First-principles data

HSE06+D3 gives GeSi3 (I-42d) a formation enthalpy of 0.0 eV atom⁻¹.
r²SCAN predicts that monoclinic Mg2In3AlO8 (C2/m) has a formation enthalpy of -2.4 eV atom⁻¹.
r²SCAN predicts that trigonal MgPdInSn (P3m1) has a formation enthalpy of -0.4 eV atom⁻¹.
optB86b-vdW predicts that chalcopyrite CuGaS2 has a formation enthalpy of -0.6 eV atom⁻¹.
r²SCAN predicts that tetragonal Ce2N2Te (I4/mmm) has a formation enthalpy of -1.8 eV atom⁻¹.
AM05 predicts that rhombohedral MgGeTe2 (R-3m) has a formation enthalpy of -0.4 eV atom⁻¹.
r²SCAN gives Mg2Pd4SnSb (R-3m) a formation enthalpy of -0.6 eV atom⁻¹.
MACE-MPA-0 (machine-learned potential) gives GaBr2I (P63/mmc) (remark: doubtful: it relaxed to a cell whose proportions differ from the given one's by over 8%) a formation enthalpy of -0.5 eV atom⁻¹.
r²SCAN predicts that SrIrCuSi2 (I-4m2) has a formation enthalpy of -0.6 eV atom⁻¹.
Measurements on HfMo2 (Fd-3m) find a formation enthalpy of -19.2 kJ/mol (powder, high-temperature direct synthesis calorimetry). B3LYP predicts that HfMo2 (Fd-3m) has a formation enthalpy of -0.2 eV atom⁻¹.
r²SCAN gives monoclinic NaTiVS4 (Cm) a formation enthalpy of -1.4 eV atom⁻¹.
PBEsol gives monoclinic Zr8MnNi (C2/m) (superlattice with a 2 + 2 repeat) a formation enthalpy of -0.1 eV atom⁻¹.
r2SCAN+rVV10 gives orthorhombic Ra3PbS4 (Pmmm) a formation enthalpy of -1.9 eV atom⁻¹.
MS0 gives tetragonal PbCaF4 (I41/amd) a formation enthalpy of -3.1 eV atom⁻¹.
r²SCAN predicts that hexagonal TiPd3 (P63/mmc) has a formation enthalpy of -0.6 eV atom⁻¹.
r2SCAN+rVV10 predicts that Tl2MgSe2 (R-3m) has a formation enthalpy of -0.8 eV atom⁻¹.
r2SCAN+U predicts that triclinic MgFe4O5 (P-1) has a formation enthalpy of -1.7 eV atom⁻¹.
r²SCAN predicts that rhombohedral Cs2Pt(IO3)6 (R-3) has a formation enthalpy of -0.6 eV atom⁻¹.
r²SCAN predicts that rhombohedral Ti7C5As4 (R-3m) has a formation enthalpy of -0.8 eV atom⁻¹.
r²SCAN predicts that perovskite LaYO3 has a formation enthalpy of -3.8 eV atom⁻¹.
HSE06 gives monoclinic Au3AgBi2In2 (Cm) (remark: doubtful: it includes the strain energy of another functional's geometry) a formation enthalpy of 0.0 eV atom⁻¹.
r²SCAN predicts that monoclinic Ba2In2O5 (C2/m) has a formation enthalpy of -2.3 eV atom⁻¹.
Experimentally, Pt5Al3 (Pbam) has a formation enthalpy of -704 kJ/mol (quoted from the de Boer and Pretorius compilations). r²SCAN gives Pt5Al3 (Cmmm) a formation enthalpy of -1.0 eV atom⁻¹.
r2SCAN+rVV10 gives orthorhombic EuBe8As2P4 (Immm) a formation enthalpy of -0.5 eV atom⁻¹.
r2SCAN+rVV10 predicts that monoclinic Ge4S7F2 (C2) has a formation enthalpy of -0.8 eV atom⁻¹.
SevenNet-0 (machine-learned potential) gives tetragonal Sc6In2ON (P4/mmm) a formation enthalpy of -1.4 eV atom⁻¹.
r²SCAN predicts that tetragonal LiZnAlAs2 (P-4m2) has a formation enthalpy of -0.6 eV atom⁻¹.
PBEsol gives monoclinic ScZrCoSi2 (C2/m) a formation enthalpy of -1.0 eV atom⁻¹.
r²SCAN gives hexagonal Na2LaCeSn2 (P-6m2) a formation enthalpy of -0.6 eV atom⁻¹.
r²SCAN gives monoclinic Pd6Pt3Zn (P21/m) a formation enthalpy of -0.2 eV atom⁻¹.
r²SCAN gives Ho2CuGe6 (Amm2) a formation enthalpy of -0.4 eV atom⁻¹.
r²SCAN predicts that monoclinic TiNb2Mo3Ga2 (C2) has a formation enthalpy of -0.2 eV atom⁻¹.